r²SCAN predicts that ZnP₂ (zinc diphosphide) (space group Pna2₁) has a total (electronic + ionic) dielectric constant of 9.9. Experimentally, ZnP2 (P21/c) has a static permittivity of 10.1 (along b).
r2SCAN+rVV10 with HSE06 band edges predicts that N_Se in AlSiSe₃ (space group P3̄1m) has a zero-phonon energy for electron capture at a centre of charge 0 of 1.73 eV, a Franck–Condon shift for electron capture at charge 0 of 0.32 eV, a mean phonon energy of the q → q − 1 electron-capture transition with q = 0 of 59 meV, a lower bound on the Huang–Rhys factor S for electron capture in charge state 0 of 5.4, a classical activation energy for non-radiative electron capture by a centre of charge 0 of 1.57 eV and a free-to-bound emission peak (radiative electron capture, initial q = 0) of 1.41 eV.